Computed values

BaOs₄P₁₂ skutterudite by PBE -> heat of formation -0.54 eV per atom
Ta2AsP (Imm2), -2% biaxial strain in the (001) plane by r2SCAN -> volume 16.2 A^3/atom
CsGa₇ (R3̄m, #166), [0001] axis strained uniaxially by +1% by r2SCAN -> volume 23.2 A^3/atom [experiment: unstrained CsGa7 (R-3m): volume = 22.97 Å³/atom (diffraction)]
Au₂CaO₈Sr₄ (I4/mmm, #139) by r2SCAN -> electron effective mass 0.61 m_e
HfO₈Zr₃ (Cmmm, #65) by MACE-MPA-0 (machine-learned potential) -> heat of formation -3.50 eV per atom
NiSc (Pm3̄m, #221) by LDA (VWN) -> density of states within about 0.2 eV of the Fermi energy 0.645 states/eV per atom, average electron speed at the Fermi level 6.142 10⁵ m/s
CN₃Zr₄ (Pm3̄m, #221) by PBEsol -> logarithmically averaged phonon energy ħω_log 34.7 meV, defect-free London length λ_L 35 nm, ξ_0 (clean limit) 207 nm, Fermi-surface variation of the superconducting energy gap Δ 44 %, λ⟨ω²⟩ 1065 meV²
LuNiIn (P-62m) by r2SCAN -> D_calc 10.16 g/cm³, E_coh 4.32 eV per atom, D(E_F) 0.74 per eV per atom
CaCuN (P4/mmm, #123) by r2SCAN+rVV10 -> volume 15.1 A^3/atom
SrGaGeH (P3m1) by HSE06@PBE -> computed energy band gap 1.05 eV
GeMgN₂ (I4̄2d, #122) by PET-OMAD-S+D3(BJ) (machine-learned potential) -> min. optical phonon freq. at Γ (imag. as negative) 246.5 cm-1, κ_l,avg (300 K) 61.52 W/m·K, in-plane (⊥ c) lattice thermal conductivity at room temperature 60.02 W/m·K, c-axis lattice thermal conductivity at room temperature 64.52 W/m·K, lattice thermal conductivity (κ_xx + κ_yy + κ_zz)/3 at room temperature with one isotope per element 68.24 W/m·K
half-Heusler PtSbY, pressure: 1 GPa by rSCAN -> computed lowest direct bandgap 0.523 eV [experiment: PtSbY (F-43m) at ambient pressure: band gap = 0.16 eV (high-temperature resistivity)]